DFT results

formula  space group  system  method  remark  result  experiment
rhombohedral Te₄O₉  No. 148  fluorine on the oxygen site, 18f lattice site located at 0.02, 0.17, 0.26  r²SCAN+rVV10 with HSE06 band edges  further charges may be stable  transition level (1+/1−) above E_v 2.58 eV; transition level (1+/1−) below E_c 1.00 eV  -
cubic KTlGeCl₆  No. 216  using the CsKGeCl₆ cell parameters  DFT-HSE06  -  calculated band gap 3.61 eV  -
tetragonal AlNbO₄ (aluminum niobate)  No. 109  under +0.75% shear between [001] and [100]  HSE12s  -  wavenumber of the lowest-lying optical phonon at the Brillouin zone centre (negative if imaginary) 96.54 cm^-1  -
tetragonal AgAu₂Bi  No. 123  -  DFT-r2SCAN  -  optical dielectric constant (real part, 633 nm) -8.9; absorptive part ε_2 of the complex permittivity for 633 nm light 20  -
tetragonal Y₂Pd₂Bi  No. 127  -  DFT-r2SCAN  -  mean imaginary part of the interband dielectric function from 800 to 2500 nm 26  -
cubic Ba₂CrPuO₆  No. 225  -  r²SCAN+U  -  energy above the hull (EAH) 0.0 meV per atom; volumetric mass density 7.78 g/cm^3  -
orthorhombic Mg₂RhAg₂  No. 65  -  DFT-r2SCAN  -  L* value 84; colour parameter a* 2; CIELAB yellow-blue coordinate b* 6; colour coordinate C* (CIELAB) 7  -
tetragonal LaFeO₃ (lanthanum ferrite)  No. 99  -  r²SCAN+U shifted to the HSE06 gap  -  E_onset (direct absorption, α = 1/μm) 3.83 eV; calculated optical absorption onset relative to E_g 0.12 eV; E_onset (direct absorption, α = 10/μm) 3.89 eV; coefficient of direct absorption for 589 nm light 0.00 per μm; ideal PCE at 0.5 μm absorber thickness (direct transitions only) 0.2 %  -
rhombohedral MgGa₂Te₄  No. 166  -  DFT-HSE06  -  ε_∞ 8.00; index of refraction (n) 2.83; birefringence Δn 0.055; below-gap reflectance 0.228; high-frequency polarizability α_∞ 35.9 Å³ per formula unit  -
hexagonal KAuTe  No. 194  -  r²SCAN+rVV10  -  volume per atom 30.4 Å³ per atom  volume 30.36 Å³/atom (diffraction)
monoclinic MnTi₂O₅  No. 15  temp. 600 K  r²SCAN+U  -  a-axis κ_ph within one 100 nm crystallite 2.8 W/m-K; b-axis lattice thermal conductivity of a single 100 nm grain 2.6 W/m-K; intragrain lattice thermal conductivity along c for a grain size of 100 nm 3.2 W/m-K  -
Fm-3m TiN(100) on Fm-3m CaF2(110)  -  -  r²SCAN+rVV10 with HSE06 band edges  this method failed a lab check: a barrier's change between two metals on one substrate  n-type barrier height 2.26 eV; p-type barrier height 7.23 eV  -
PdAg2Au6  C2/m  -  DFT-r2SCAN  -  volume per atom 17.7 Å³ per atom  -
ScGe2  Cmcm  -  DFT-r2SCAN  -  unscreened Drude plasma frequency ħω_p 5.60 eV; smallest eigenvalue of the unscreened plasma frequency tensor 4.25 eV; lowest plasmon frequency 16.73 eV; plasmonic figure of merit −ε′/ε″ at 633 nm 0.24; percentage of solar radiation absorbed by an opaque slab 37 %; T_vis of a 10 nm film 26 %  -
orthorhombic RbHPo  No. 38  -  r²SCAN+rVV10  -  N(E_F) with SOC 0.48 per eV per atom  -
P63/mmc MoS2(0001) on Cmcm InVO4(010)  -  -  r²SCAN+rVV10 with HSE06 band edges  -  ΔE_v (MoS₂ relative to InVO₄) 3.72 eV; ΔE_c (MoS₂ relative to InVO₄) 0.516 eV  -